First-principles data

KAlSe2O8 [C2/m, #12] | r²SCAN | formation energy: -1.50 eV/atom
Gd2S3-type Y2O3 | r²SCAN | bulk modulus: 156 GPa [experiment: Y2O3 (Ia-3): bulk modulus = 146 GPa (powder, equation of state)]
Ti2ZnSn [I-4m2, #119] | GGA-PBEsol | elastic constant C13: 57.01 GPa | elastic constant C33: 209.9 GPa | elastic constant C44: 50.25 GPa | Drude plasma energy (mean over directions): 2.172 eV | Drude plasma energy (in the basal plane): 2.075 eV | Drude plasma energy (along c): 2.354 eV
LiPd2S3 [R-3m, #166] | r2SCAN+rVV10 shifted to the HSE06 gap | refractive index at long wavelengths: 3.37 | electronic permittivity: 11.4 | refractive index at 589 nm: 4.42 | birefringence at long wavelengths: 0.475 | birefringence at 589 nm: 1.508 | onset of direct absorption at 1 per μm: 1.21 eV